Computed values

Cd2Hg3S3Se2 (space group Imm2) by r2SCAN meta-GGA → longest center-to-vertex distance in the Hg coordination polyhedron 2.663 Å
NaSnMoF6 (space group P-31c) by r2SCAN+U → saturation magnetization 0.25 T
ordered Ag₃Ga₀.₅Al₀.₅ (space group R3̄) by r2SCAN meta-GGA → Fermi-level density of states 0.25 per eV per atom
(110) chalcopyrite lithium gallium ditelluride surface by band alignment (HSE06, as a correction to r2SCAN+rVV10) (remark: about 0.4 eV more on a face of like energy) → HER driving force of conduction-band electrons at pH 7 from HSE06 0.63 eV
TlUSe₂Cl (space group P2₁/m) by r2SCAN+rVV10 → hole effective mass along the b axis 0.91 m0
Zr6CO2 (space group P-31m) by r2SCAN meta-GGA → stiffness coefficient c11 275 GPa, stiffness coefficient c12 119 GPa, stiffness coefficient c13 105 GPa, stiffness coefficient c33 286 GPa, stiffness coefficient c44 55.6 GPa, stiffness coefficient c15 -17.8 GPa
film of Ir₃Zn on ZrO₂ by r2SCAN meta-GGA (remark: a learned potential made the glass) → vacuum work function of the electrode cleaved from the insulator 4.503 eV, rigid work of separation 1.729 J m⁻²
β-Al1.25In0.5Ga0.25O3/β-In0.25Ga1.75O3 on β-In0.25Ga1.75O3(010) by a dielectric-dependent hybrid+SOC → barrier height for electrons going from β-Al₁.₂₅In₀.₅Ga₀.₂₅O₃ to β-In₀.₂₅Ga₁.₇₅O₃ -0.653 eV, theoretical bandgap of β-Al₁.₂₅In₀.₅Ga₀.₂₅O₃ 5.499 eV, theoretical bandgap of β-In₀.₂₅Ga₁.₇₅O₃ 4.747 eV
ordered GaTe₀.₅S₀.₅ (space group R3m), -3% [11̄00] uniaxial strain by evGW0@r2SCAN → theoretical Eg^dir 1.639 eV
CrTaNbO₆ (space group P4₂nm) by r2SCAN+U → largest sphere-integrated spin magnetic moment 2.52 μ_B, total energy of the lowest non-AM ordering minus that of the lowest AM ordering -0.2 meV per magnetic atom
Ba₂Mg₃ZnGe₄ (space group P4̄m2) by r2SCAN meta-GGA → wavelength of the reflectance dip 700 nm, reflectance at the dip minimum 37 %
Fe₂Co₅Ir (space group I4/mmm) by r2SCAN meta-GGA → C_abs/V of a small sphere in water (400–700 nm) 13 μm²/μm³, C_abs/V of a small sphere in water (700–1350 nm) 4.4 μm²/μm³
Ta2Nb (space group P-3m1) by r2SCAN meta-GGA → zz component of the Ta electric-field-gradient tensor in its principal axis system -1.81 ×10²¹ V/m², EFG asymmetry parameter η at the Ta site 0.00, magnitude of e²qQ/h at the Ta site 138 MHz, Ta NQR frequency ν_NQR (highest line) 29.7 MHz, zz component of the Nb electric-field-gradient tensor in its principal axis system 1.12 ×10²¹ V/m², EFG asymmetry parameter η at the Nb site 0.00
ordered Hf₀.₂₅Ti₀.₇₅O₂ (space group C222) by DFT (PBEsol) (remark: without LO-TO splitting) → highest phonon wavenumber at q = 0 (without LO–TO splitting) 828 cm⁻¹
GaBNAs (space group P6̄m2) by PBEsol+D3(BJ) (remark: doubtful: it relaxed to a cell whose proportions differ from the given one's by over 8%) → theoretical band gap 0.00 eV
Nb₂S₃ (space group C2/m) by r2SCAN meta-GGA → stiffness coefficient c44 71.1 GPa, stiffness coefficient c55 68.7 GPa, stiffness coefficient c66 67.6 GPa, stiffness coefficient c25 -23.2 GPa, stiffness coefficient c35 -27.5 GPa
ilmenite-type TiSnO₃ by AMSET without the carriers' screening of phonons (r2SCAN's bands fitted to HSE06's, with spin-orbit coupling) → hole mobility at 900 K (AMSET) 14 cm²/Vs, AMSET-calculated p-type power factor maximized over carrier concentration at 900 K 3.1 μW/(cm K²), AMSET thermopower at 900 K for 10¹⁹ cm⁻³ hole doping 299 μV K⁻¹, ZT_max (p-type, T = 900 K, κph assumed) 0.23, AMSET-calculated p-type mobility at 900 K along the axis with the second-highest mobility 16 cm²/Vs, inverse hole lifetime due to polar phonons in the impurity-free crystal at 900 K 279.7 per ps
Tb₃Rh₄Ge₁₃ (space group Pm3̄n) by r2SCAN meta-GGA → per-atom electron population of the occupied Tb(5d) states 2.2, terbium 5d band centre (filled states only, Fermi level at zero) -3.55 eV, per-atom electron population of the occupied Rh(4d) states 8.3, rhodium 4d band centre (filled states only, Fermi level at zero) -3.50 eV, per-atom electron population of the occupied Ge(4s) states 1.5, germanium 4s band centre (filled states only, Fermi level at zero) -8.55 eV
BaTi2O5 (space group C2) by MACE-MPA-0 (machine-learned potential) → lowest optical-branch frequency at the BZ center (negative for an imaginary mode) 69.57 cm⁻¹
(311) Pb₂Mn₂O₇ surface (space group Fd3̄m) by r2SCAN meta-GGA → surface energy per unit area 0.73 J m⁻²
CdAl₂SeTe₃ (space group P1) by r2SCAN meta-GGA → ΔHf -0.67 eV per atom
wolfram (space group Im3̄m) by DFT (PBEsol) → volume 15.7 A^3/atom [expt.: volume = 15.85 Å³/atom (298 K, diffraction)]
Ti₅Se₄ (space group I4/m) by HSE06 hybrid DFT → maximum absolute local magnetic moment on Ti (atomic-sphere integration) 1.01 μ_B
delta-erbium sesquisulfide (space group P2₁/m) by r2SCAN meta-GGA → hole mass along an axis tilted 11° from [101̄] 0.79 m0, hole effective mass along the b axis 1.1 m0, hole mass along an axis tilted 19° from [101] 2.2 m0
AgVOF₄ (space group P2₁/c) by r2SCAN meta-GGA → energy above the hull (EAH) 0.0 meV atom⁻¹, cohesive energy Ec 4.45 eV per atom, D_calc 4.56 g/cm^3
Mg₂Cu₂Al₃ (space group C2/m) by r2SCAN meta-GGA → stiffness coefficient c11 147 GPa, stiffness coefficient c12 29.9 GPa, stiffness coefficient c13 44.2 GPa, stiffness coefficient c22 174 GPa, stiffness coefficient c23 66.7 GPa, stiffness coefficient c33 171 GPa
BaSi₂B₂O₈ (space group Pnma) by r2SCAN meta-GGA → constant-volume specific heat (Cv, 298 K) 0.544 J/g·K
Ba₃Al₃N₅ (space group P1̄) by r2SCAN meta-GGA → theoretical band gap 2.11 eV
Cs₂LiGdI₆ (space group Fm3̄m) by r2SCAN+rVV10 → band center ε_5p − E_VBM of occupied I states -1.32 eV
Mo₃GaC₂ (space group P6̄m2) by r2SCAN meta-GGA → volume 12.2 A^3/atom
black zinc diphosphide by r2SCAN+SOC (remark: The undoped crystal's own electrons and holes change the coefficient by 10 μV/K or more up to 10¹⁸ per cm³ at 900 K, and the second set's often at heavier doping and lower temperature too. Those values hang on the gap, and on giving electrons and holes the same relaxation time. r2SCAN usually makes a gap too narrow. HSE06 gives these bands a gap of 1.45 eV) → undoped Seebeck coefficient α at 600 K (scattering rate ∝ DOS) -166 μV K⁻¹, undoped Seebeck coefficient α at 900 K (scattering rate ∝ DOS) -7 μV K⁻¹
HfPd₇P₂ (space group I4/mmm) by r2SCAN meta-GGA → volume 15.5 A^3/atom